DFT results

formula	space group	system	functional	remark	result	expt.
Au₅Hf	#65	-	r2SCAN+D3(BJ)	-	density of states N(E) averaged over approximately EF ± 0.2 eV 0.414 states/eV per atom	-
Fr₂VOF₄·H₂O	#15	-	r2SCAN+U	-	n(F 2p) per atom summed over filled states 5.7; occupied F 2p band center relative to the valence band maximum -4.19 eV	-
ZnTe	-	interstitial Ta atom	r2SCAN+rVV10 with HSE06 band edges	-	(+2/+1) charge transition level above the VBM 1.25 eV; (+2/+1) charge transition level below the CBM 1.07 eV; (+1/0) charge transition level above the VBM 1.75 eV; (+1/0) charge transition level below the CBM 0.57 eV; (0/-1) charge transition level above the VBM 2.22 eV; (0/-1) charge transition level below the CBM 0.10 eV	-
zinc blende GeSi	#216	wavelength: 365	HSE06 with independent particles, at long wavelengths	-	HSE06 independent-particle refractive index in the long-wavelength limit 3.32; Δn(ω→0) (IPA on HSE06 bands) 0.000	-
La2Cu2O5	P-1	-	r2SCAN+U	-	n(La 5d) per atom summed over filled states 1.2; occupied La 5d band center relative to the valence band maximum -2.91 eV; n(La 4f) per atom summed over filled states 0.2; occupied La 4f band center relative to the valence band maximum -1.99 eV; n(Cu 3d) per atom summed over filled states 9.2; occupied Cu 3d band center relative to the valence band maximum -3.81 eV	-
NiN₂S₂	#12	-	r2SCAN+rVV10	elastically unstable	elastic constant C46 3.4 GPa	-
Al₂ZnRhSr	#107	-	optB88-vdW	-	formation energy -0.6 eV per atom	-
Fm3̄m Rh(111)/Pnma YAlO₃(110), coincidence cell 3	-	-	r2SCAN+rVV10	-	smallest cross-interface atomic separation 2.05 Å; interfacial dipole shift 0.968 eV	-
Pb₃Te₂At₂	#12	-	r2SCAN+rVV10	-	mh* (∥ b) 0.11 mₑ; hole eff. mass (15° from a) 0.26 mₑ; hole mass 15° off the ab-plane normal 5.5 mₑ	-
B2 CoSc	-	-	DFT-r2SCAN	-	calculated bandgap energy 0.0 eV	band gap = 0 eV (CsCl type, a metal, no gap)
Hf₅Y	#189	-	DFT-r2SCAN	-	small-sphere absorption in water over the 400–700 nm range 12 μm²/μm³; small-sphere absorption in water over the 700–1350 nm range 4.8 μm²/μm³	-
HfS₃	#63	-	r2SCAN+rVV10	-	n(Hf 5d) per atom summed over filled states 2.7; n(S 3p) per atom summed over filled states 4.4; occupied S 3p band center relative to the valence band maximum -3.08 eV	-
stannite CdCu₂GeS₄	-	-	DFT-r2SCAN	-	frequency of the most intense Raman mode 337 cm-1; strongest Raman peak area as % of total spectral area 61; absolute Raman efficiency of the dominant peak 24000 ×10⁻⁹ per cm per sr; differential Raman cross section per unit volume summed over all lines 40000 ×10⁻⁹ per cm per sr; isotropic average of the electronic dielectric tensor 8.14	-
TlKF₄	#144	-	DFT-r2SCAN	-	elastic constant C15 0.9 GPa	-
Ga₃Sr₃SbSi₂O₁₄	#150	interstitial Na atom	the study of a defect (r2SCAN, against HSE06's band edges, with one trapped carrier's self-interaction removed)	-	ΔEf of the defect at midgap under optimal growth conditions for its formation 0.59 eV; interstitial formation energy at mid-gap (elemental reference) -0.91 eV	-
Au₂Cu₂Ge	#12	-	DFT-r2SCAN	-	mean Bader charge on copper atoms 0.25 e; mean Bader charge on gold atoms -0.43 e; mean Bader charge on germanium atoms 0.35 e	-
PbCsF₃	#161	-	r2SCAN shifted to the HSE06 gap + spin-orbit coupling	-	direct absorption onset at α = 1 μm⁻¹ 3.76 eV; calculated absorption onset energy minus bandgap 0.02 eV; direct absorption onset at α = 10 μm⁻¹ 4.90 eV; direct absorption coefficient at 589 nm 0.00 per μm; photovoltaic efficiency limit of a 0.5 μm film from direct optical transitions 0.3 %	-
CaSb₂F₈	#5	-	r2SCAN+rVV10	-	atomic volume 15 A^3/atom	-
BeSiN₂	#122	-	DFT-r2SCAN	-	atomic volume 9 A^3/atom	BeSiN2 (Pna21): volume = 8.36 Å³/atom (diffraction)
AgPtPdY	#47	-	DFT-r2SCAN	-	ρλ along the worst axis 33.1 ×10⁻¹⁶ Ω m²	-
InNi₂Er₂	#127	-	DFT-r2SCAN	-	transport spin polarization (negative if minority spins dominate) 0.00 %; minimum plasma energy ħω_p over all directions 3.59 eV; highest Drude plasma frequency along any direction 4.53 eV; resistivity–MFP product 15.8 10⁻¹⁶ Ω m²; ρ0λ along the optimal transport axis 12.7 10⁻¹⁶ Ω m²; ρ × λ (worst-case axis) 18.0 10⁻¹⁶ Ω m²	-
Y2NiRh	Amm2	-	DFT-r2SCAN	-	4d-projected local density of states at the Fermi level per eV per yttrium atom 0.52; 3d-projected local density of states at the Fermi level per eV per nickel atom 0.30; 4d-projected local density of states at the Fermi level per eV per rhodium atom 0.27	-
Ni3Zn2Ge	P-3m1	-	DFT-r2SCAN	-	reflectance at a wavelength of 450 nm 41 %; reflectance at a wavelength of 550 nm 44 %; reflectance at a wavelength of 633 nm 49 %; reflectance at a wavelength of 650 nm 50 %	-
LuVN2	P63/mmc	on the lattice of LuNbN2	PBEsol+DMFT	-	largest local d moment surviving at long times in the paramagnet 0.068 Bohr magnetons; max. instantaneous d moment 1.749 Bohr magnetons	-